DFT results

ScHBr2 (R3m) by r²SCAN => band gap E_g neglecting spin-orbit coupling (r2SCAN) 2.86 eV
Pt6TlSn (P4/mmm) by r²SCAN => reflectance (λ = 450 nm) 59 %, reflectance (λ = 550 nm) 68 %, reflectance (λ = 633 nm) 65 %, reflectance (λ = 650 nm) 65 %
Pd₂GeSi (No. 26) by r²SCAN => density of states at the Fermi energy 0.25 per eV per atom
La₂Mg₆Si₃ (No. 189) by r²SCAN => solar absorptance at zero transmittance 44 %, light transmittance τ_v of a 10 nm layer 18 %, width of the hyperbolic frequency range 0.00 eV, average interband ε₂ between 800 and 2500 nm 24
RuIr₃ (No. 221) by GGA-PBEsol => calculated band gap 0.00 eV
CePdGa₅ (No. 123) by r²SCAN => 5d orbital population per Ce atom (occupied states) 2.7, centre of gravity of the occupied Ce 5d states with respect to the Fermi energy -3.02 eV, 4f orbital population per Ce atom (occupied states) 1.1, centre of gravity of the occupied Ce 4f states with respect to the Fermi energy -0.48 eV, 4d orbital population per Pd atom (occupied states) 9.1, centre of gravity of the occupied Pd 4d states with respect to the Fermi energy -4.24 eV
LiNdSe₂ (No. 166) by a fit to the RPA's screening (on r²SCAN's bands) => inverse screening length 1.19 Å⁻¹
K₂HI (No. 62) by r²SCAN+rVV10 => average Bader volume of K 23.3 Å3, average Bader volume of H 21.6 Å3, average Bader volume of I 60.2 Å3
V₄SnGeC₂ (No. 187) by r²SCAN => saturation magnetic polarisation J_s 0.068 T, spin polarization at the Fermi level 21 %
Ru₅Rh (No. 38) by r²SCAN => avg. Bader charge (Ru) 0.04 e, avg. Bader charge (Rh) -0.19 e
Ag2Ga2TeSe3 (C2), (110) surface, ending in Ag over Se, from the bulk band edges by HSE => surface ionization energy 5.50 eV
BaAg₂ZnSi (No. 44) by r²SCAN+SOC => heat of formation -0.18 eV/atom
Cd₄S₃Te (No. 8) by HSE => heat of formation -0.70 eV/atom
orthorhombic AlInN₂ (010) [wurtzite (10-10)]/hexagonal ZnO (0001)A junction, fit 3 by r²SCAN+rVV10 => work of interfacial separation 2.37 J/m2, smallest cross-interface atomic separation 1.97 Å, potential step due to the interface dipole 0.791 eV
chalcopyrite AgInTe₂ (110)/cubic C (100) junction by r²SCAN+rVV10 => work of interfacial separation 1.77 J/m2, smallest cross-interface atomic separation 2.12 Å, potential step due to the interface dipole -1.37 eV
Mn₂Ga₅ (No. 127) by r²SCAN => 11 component of the elastic stiffness tensor in Voigt notation 181 GPa, 12 component of the elastic stiffness tensor in Voigt notation 53.2 GPa, 13 component of the elastic stiffness tensor in Voigt notation 28.9 GPa, 33 component of the elastic stiffness tensor in Voigt notation 186 GPa, 44 component of the elastic stiffness tensor in Voigt notation 48.5 GPa, 66 component of the elastic stiffness tensor in Voigt notation 65.3 GPa
Lu₂Si₂O₇ (No. 96) by GW (G₀W₀@r²SCAN) => calculated band gap 8.01 eV; vs lab value: Lu2Si2O7 (C2/m): optical gap 7.15 eV (10 K, exciton peak in synchrotron VUV luminescence excitation)
Ti₃Zn₂Ge (No. 123) by PET-OMat-S (machine-learned potential) => bulk modulus K 107 GPa
CaMgPd₂O₆ (No. 38) by GGA-PBEsol => heat of formation -1.45 eV/atom
FeB-type TiSi (No. 62) by r²SCAN => worst-axis ρ_0λ 33.1 ×10⁻¹⁶ Ω m²
ScMgAuIn (No. 216) by r²SCAN => Sc 3d projected DOS at the Fermi level (states/eV per Sc atom) 0.55, Au 5d projected DOS at the Fermi level (states/eV per Au atom) 0.079, In 5s projected DOS at the Fermi level (states/eV per In atom) 0.027, In 5p projected DOS at the Fermi level (states/eV per In atom) 0.34
RbScO2 (P63/mmc), -1% uniaxial strain along [1-100] by GGA-PBEsol => ε(0) 17.8
corundum-type Mg₄Ta₂O₉, Li replacing Mg (Li_Mg), 4d site at (1/3, 2/3, 0.31), at the chemical potential limit minimizing the defect formation energy by r²SCAN with HSE06 band edges => defect formation energy at the valence band maximum (q = +1) 1.46 eV, defect formation energy at the valence band maximum (q = 0) 1.68 eV, defect formation energy at the valence band maximum (q = -1) 3.12 eV
Hf₃Ni₄As₄ (No. 121) by r²SCAN => m_h* (ab plane) 0.69 m_0, hole effective mass along the c axis 0.67 m_0
Ca₄Bi₃ (No. 220) by r²SCAN+rVV10 => abs. cross section per particle volume (small sphere in water, 400–700 nm) 8.2 μm²/μm³, abs. cross section per particle volume (small sphere in water, 700–1350 nm) 9.8 μm²/μm³
H₂Te (No. 11) by HSE => calculated E_g (with SOC) 0.00 eV
Li₂PdO₂ (No. 71) by r²SCAN => O rms displacement from equilibrium along a, ⟨u_a²⟩^(1/2), at 298 K 0.070 Å, b-axis RMS displacement of O at 298 K 0.091 Å, u_rms,∥c(O, 298 K) 0.075 Å
Ba₂Pt₃SnO₁₂ (No. 8) by r²SCAN => average Bader volume of Ba 27.4 Å3, average Bader volume of Pt 11.7 Å3, average Bader volume of Sn 10.2 Å3, average Bader volume of O 13.1 Å3
TlTe2O6 (Fd-3m) by HSE => calculated band gap 0.00 eV
Mo₇SiS₁₆ (No. 8) by r²SCAN+D4 => atomic volume 18.1 A^3/atom
Rb₂Cu₃ZnF₁₂ (No. 166) by r²SCAN => V_zz at the Rb nucleus -0.45 ×10²¹ V/m², quadrupole asymmetry parameter for rubidium 0.26, magnitude of C_Q(Rb) 1.44 MHz, highest ν_NQR(Rb) 0.730 MHz, V_zz at the Cu nucleus -9.08 ×10²¹ V/m², quadrupole asymmetry parameter for copper 0.07
Ho(OH)S (No. 11) by HSE (remark: 4f levels left out) => calculated band gap 3.69 eV